First-principles data

| formula | space group | theory | bulk modulus B [GPa] | experimental value |
|---|---|---|---|---|
| defect stannite zinc indium selenide | - | r2SCAN+rVV10 | 39 | - |
| Co-Ni compound CoNi₅ | P4/mmm, #123 | DFT (r2SCAN) | 223 | - |
| HT-lithium cobalt oxide | - | revPBE, Reuss's bound, as under hydrostatic pressure | 134 | bulk modulus = 149 GPa (powder, high-pressure X-ray diffraction) |
| Ti-Ni-Au compound Ti₂NiAu | P4mm, #99 | MACE-MPA-0 (machine-learned potential) | 146 | - |